Compound  Symmetry  System  expt.  Method  Result
single-layer WSSe (Se side down) in contact with tantalum carbide (100)  -  -  -  r2SCAN+rVV10  unrelaxed work of separation 0.551 J/m²; spacing 3.21 Å; work function of the contact 3.608 eV; change of vacuum level on adding the sheet 0.856 eV
La2Co2Sn2C  #12  -  -  r2SCAN meta-GGA  resistivity times mean free path along worst axis 24.8 ×10⁻¹⁶ Ω m²
CaFeRhGe2  #119  -  -  r2SCAN meta-GGA  volume 17.5 Å³/atom
SrLa2Te4  Cmcm  -  -  r2SCAN+rVV10 shifted to the HSE06 gap  computed onset above band gap 0.62 eV; onset of direct absorption at 10 per μm 2.43 eV; direct absorption at 589 nm 2.5 per μm; efficiency of an ideal solar cell 0.5 μm thick by direct absorption 16.3 %
Ag2Pd2RhO6  #12  -  -  r2SCAN meta-GGA  resistivity times mean free path along worst axis 86.4 ×10⁻¹⁶ Ω m²
BaAuSe3  P21/m  -  -  r2SCAN+rVV10  permittivity at 633 nm (ε1) 4.8; permittivity at 633 nm (ε2) 3.9
SrZrPd2  #123  -  -  SevenNet-l3i5 (machine-learned potential)  lowest optical phonon at the zone centre (negative if imaginary) 39.38 cm⁻¹
TiSeS  #186  -  -  r2SCAN+rVV10  volume 21.1 Å³/atom
NdSb5O12  R-3m  -  -  r2SCAN shifted to the HSE06 gap  refractive index at long wavelengths 1.99; electronic permittivity 3.97; refractive index at 589 nm 2.04; birefringence at long wavelengths 0.003; birefringence at 589 nm 0.001; Abbe number 30
La3SiN4F  Pnma  at 600 K  -  r2SCAN meta-GGA  lattice thermal conductivity within one 100 nm grain (a) 1.5 W/(m K); lattice thermal conductivity within one 100 nm grain (b) 1.4 W/(m K); lattice thermal conductivity within one 100 nm grain (c) 1.2 W/(m K)
CsSbS2  #14  -  a = 7.715, c = 7.059 Å (structure determination, on the paper's own axes)  vdW-DF3-opt2  lattice constant a 7.504 Å; lattice constant b 9.728 Å; lattice constant c 7.158 Å; cell angle β 102.38 degrees
Cd7STe6  R3m  +0.5% biaxial strain in the (0001) plane  -  PET-OMAD-S (machine-learned potential)  energy relative to the unstrained cell 0.328 meV/atom; mean in-plane stress, positive in tension 0.332 GPa